DFT results

Q: What does r²SCAN+U give for MoO4Ta in Cmmm?
A: The hole mass (along b) is 1.4 m_e, the hole mass (along c) is 3.1 m_e and the hole mass (along a) is 3.3 m_e.

Task: estimate the r²SCAN result for a neutral Hf vacancy in HfGe2 in Cmcm (Hf-rich).
Answer: unrelaxed formation energy 2.67 eV

Task: estimate the r²SCAN+rVV10 result for hexagonal GaN(11-20)/SeO2(100).
Answer: work of separation 0.69 J/m², shortest distance across 1.83 Å and interface dipole -0.12 eV

Q: What does r²SCAN give for S4Y2Yb in I-42d?
A: The electron mass (in the ab plane) is 0.60 m_e and the electron mass (along c) is 0.69 m_e.

Q: What does HSE06 give for a substitutional Ir impurity at the Ge site in amorphous GeO (atomic ratio Ge:O = 33.3:66.7) (site average) (remark: this method missed its lab check; a learned potential made the glass)?
A: The vertical level above valence band (charge -1 to 0) is 2.42 eV, the vertical level below conduction band (charge -1 to 0) is 2.81 eV, the vertical level above valence band (charge -2 to -1) is 3.09 eV and the vertical level below conduction band (charge -2 to -1) is 2.14 eV.

Q: What does r²SCAN+rVV10 give for CdPuTe3Tl in Cmcm?
A: The magnetisation is 0.29 T.

Task: estimate the r²SCAN result for CaGeRh in P4/nmm.
Answer: interband ε2 (3 eV) 11 and interband ε2 (5 eV) 6.4

Task: estimate the r²SCAN+rVV10 result for Br8Cs3PbTl3 in R-3m.
Answer: computed band gap 3.4 eV

Task: estimate the HSE06 result for AgH3K2 in Cmce.
Answer: computed least direct gap 3.94 eV and computed band gap with spin-orbit coupling 3.77 eV

Task: estimate the optB88-vdW result for LaIr2Ge in I41/amd (remark: doubtful: it includes the strain energy of another functional's geometry).
Answer: formation energy -0.7 eV/atom

Q: What does r²SCAN give for Ca2GaInS5 in Cmc2_1 (remark: without LO-TO splitting)?
A: The highest zone-center phonon frequency is 413 cm-1.

Task: estimate the r²SCAN+rVV10 result for GaHfO6Sb in P321.
Answer: density 7.76 g/cm³, energy above competing phases 15 meV/atom and cohesive energy 5.81 eV/atom

Task: estimate the r²SCAN+rVV10 result for CaHgSn in Pnma.
Answer: density 7.62 g/cm³, cohesive energy 2.71 eV/atom and states at Fermi level 0.28 per eV per atom

Q: What does r²SCAN give for hcp Al?
A: The plasma frequency is 12.71 eV, the rms Fermi velocity is 16.1 ×10⁵ m/s, the resistivity times mean free path is 5.01 ×10⁻¹⁶ Ω m², the lowest plasma frequency is 12.29 eV, the highest plasma frequency is 13.53 eV and the resistivity times mean free path along best axis is 4.45 ×10⁻¹⁶ Ω m².
Measurements on Al (Fm-3m) find a plasma energy of 14.76 eV (Drude parameter) and a product of resistivity and mean free path of 7.6 10⁻¹⁶ Ω m² (single crystal, by Fuchs' model, residual resistivity against thickness).

Task: estimate the r²SCAN result for amorphous Si81B19 oxynitride with 31% N (remark: a learned potential made the glass).
Answer: static dielectric constant 4.925

Q: What does optB88-vdW give for ordered Ga0.875Al0.125Se in P3m1?
A: The computed band gap is 1.0 eV.

Task: estimate the r²SCAN+U result for F7NpRb3 in Cm.
Answer: energy above hull 3 meV/atom and density 4.41 g/cm³

Q: What does r²SCAN+rVV10 give for amorphous tantalum titanium barium oxide (Ti/(Ta+Ti+Ba) = 0.15, Ba/(Ta+Ti+Ba) = 0.1) (remark: a learned potential made the glass; this method failed its lab check; its conductivities tend to be low)?
A: The Allen-Feldman thermal conductivity (100 K) is 0.349 W/(m K), the Allen-Feldman thermal conductivity (150 K) is 0.471 W/(m K), the Allen-Feldman thermal conductivity (200 K) is 0.559 W/(m K), the Allen-Feldman thermal conductivity (250 K) is 0.623 W/(m K), the Allen-Feldman thermal conductivity (400 K) is 0.732 W/(m K) and the Allen-Feldman thermal conductivity (500 K) is 0.768 W/(m K).

Task: estimate the r²SCAN+U+rVV10 result for Rb2AgCuCl6 in I4/mmm.
Answer: computed band gap 0.0 eV

Q: What does r²SCAN give for the (112) surface of TiCuGe2 in P4/nmm (ending in Ge over Ti2Cu2Ge2)?
A: The outer atoms move out from slab middle (Ge) is 0.07 Å.

Q: What does r²SCAN give for a (11-2) slab of GeSn2 in C2/m?
A: The surface ionization energy is 4.6 eV.

Task: estimate the vdW-DF-cx result for Ge3MoW4 in I4/mcm (constrained to the Nb4MoGe3 lattice).
Answer: density of states within about 0.4 eV of the Fermi level 0.674 states/eV per atom

Task: estimate the r²SCAN result for PtTiZr in Imma.
Answer: shear modulus 81.9 GPa, Young's modulus 212 GPa, Poisson ratio 0.29, density 10.4 g/cm³, hydrostatic bulk modulus 169 GPa and universal anisotropy index 0.50

Task: estimate the r²SCAN+U result for Cr2GeNiO6 in R3 (T = 300 K).
Answer: frequency below which heat is carried (50%) 88 cm-1 and frequency below which heat is carried (90%) 184 cm-1

Task: estimate the r²SCAN+rVV10 result for La3AlVSe7 in P63.
Answer: electron density of states mass 6.7 m_e, effective density of conduction states at 300 K 4.3e+20 per cm³, distance to the next conduction band of its spin 0.00 eV, hole mass 3.0 m_e, hole density of states mass 4.5 m_e and effective density of valence states at 300 K 2.4e+20 per cm³

Q: What does r²SCAN+rVV10 give for As2Pb3Te6 in R-3m?
A: The nearest neighbours (As–Te) is 2.88 Å and the nearest neighbours (Pb–Te) is 3.20 Å.

Q: What does r²SCAN with HSE06 band edges give for a substitutional vanadium impurity at the Cu site in CdCu2SSe3Si in Cm (at the defect's most favorable μ limit)?
A: The formation energy with Fermi level at valence band top (charge +2) is 0.83 eV, the formation energy with Fermi level at valence band top (charge +1) is 1.23 eV, the formation energy with Fermi level at valence band top (charge 0) is 2.86 eV and the formation energy with Fermi level at valence band top (charge -1) is 4.92 eV.

Q: What does r²SCAN give for YSc2Zr3N6 in C2/m (remark: metallic, and in good metals electrons carry most of the heat)?
A: The bulk over shear modulus is 1.38, the longitudinal sound speed is 8.58 km/s, the transverse sound speed is 5.21 km/s, the mean sound speed is 5.76 km/s, the Debye temperature is 745 K and the minimum lattice thermal conductivity is 2.0 W/(m K).

Q: What does r²SCAN give for AlCoSi in P2_1/m (remark: metallic, and in good metals electrons carry most of the heat)?
A: The electronic thermal conductivity by Wiedemann Franz at 300 K (PBEsol) is 21 W/(m K), the bulk over shear modulus is 1.75, the longitudinal sound speed is 7.57 km/s, the transverse sound speed is 4.31 km/s, the mean sound speed is 4.79 km/s, the Debye temperature is 601 K and the minimum lattice thermal conductivity is 1.6 W/(m K).

Q: What does r²SCAN+U give for MnBO3 in P21/m?
A: The energy above hull is 59 meV/atom and the density is 3.98 g/cm³.

Task: estimate the r²SCAN result for Cd3In2GaP3Se3 in Cm (remark: without LO-TO splitting).
Answer: highest zone-center phonon frequency 345 cm-1

Q: What does r²SCAN+rVV10 give for Co2Si(001)/LaYO3(001) (remark: this method failed a lab check: work of separation)?
A: The work of separation is 2.03 J/m².